Simulation summary

| Formula | Symmetry | System | Theory | Remark | Calculated band gap E_g [eV] | experimental value |
|---|---|---|---|---|---|---|
| MgGa3 intermetallic | No. 221 | - | rev-vdW-DF2 | - | 0.00 | - |
| CsNa3Th2F12 | P-3 | - | TASK | - | 7.94 | - |
| CsBa3GeCl3 | Pm-3m | - | HSEsol | - | 0.00 | - |
| ordered Sn0.5Ge1.5Pb | No. 119 | +1.5% (001) biaxial strain | PBE | - | 0.00 | - |
| cubic SrF2(111) | - | slab thickness = 10.1 Å | PW91 | - | 6.28 | - |
| zinc blende ZnS | - | -0.8% (001) biaxial strain | GW (G0W0 from PBE) | - | 3.39 | unstrained ZnS (sphalerite, F-43m): band gap = 3.6 eV |
| InPaO4 (indium protactinium oxide) | No. 13 | - | DD-r²SCANH with spin-orbit coupling | - | 5.00 | - |
| HfNbSi4 | Amm2 | - | r²SCAN | - | 0.00 | - |
| Cs2As3 (cesium arsenide) | No. 69 | - | HSE06 | - | 0.91 | - |
| CdHgS2 | R3m | - | PBEsol | doubtful: the gap is so narrow that the bands may be crossed or inverted | 0.10 | - |
| TiCoAg2 intermetallic | No. 99 | - | PBEsol | - | 0.00 | - |
| CuAu-ordered GaP0.5As0.5 | No. 115 | - | LDA | - | 1.05 | GaP0.5As0.5 (alloy, F-43m): band gap = 2.05 eV |
| φ-AgIn2 | No. 140 | - | AM05 | - | 0.00 | band gap = 0 eV (C16, a metal, no gap) |
| CuSe2Br | P21/c | - | DD-r²SCANH with spin-orbit coupling | - | 1.86 | - |
| ordered In0.5Al0.5N | No. 156 | -0.8% (0001) biaxial strain | GW (G0W0 from PBE) | - | 1.85 | In0.5Al0.5N (alloy, wurtzite, P63mc): optical gap = 2.56 eV (film, sputtered on sapphire, degenerate n-type 10^20-10^21 cm-3, Burstein-Moss shifted) |
| AuAlSe2 (gold aluminum selenide) | No. 122 | - | r²SCAN | - | 0.62 | - |
| MgAgAs-type HfNiSn | - | at 4 GPa | GW (G0W0 from PBE) | - | 0.96 | HfNiSn (F-43m): band gap = 0.49 eV (roughly, above 200 K, from the activation of conduction, on a single crystal) |
| ZnSe (zinc selenide) | - | - | HSE06@PBE | - | 2.37 | band gap = 2.7 eV (bulk) |
| GdRhC6 (gadolinium rhodium carbide) | No. 191 | - | r²SCAN | - | 0.00 | - |
| SbOBr | No. 57 | - | r²SCAN+rVV10 | - | 2.54 | - |
| zircon-type LuVO4 | I41/amd | (110) surface, 5.0 Å film | BLYP | - | 3.06 | bulk LuVO4 (I41/amd): band gap = 3.76 eV (optical absorption) |
| thortveitite-type In2Ge2O7 | - | - | HSE06 | - | 3.89 | band gap = 4.43 eV |
| SrCaNH | No. 160 | - | HSE06 | - | 2.83 | - |
| Mg2GaTaO6 (magnesium gallium tantalum oxide) | No. 146 | - | r²SCAN | - | 4.63 | - |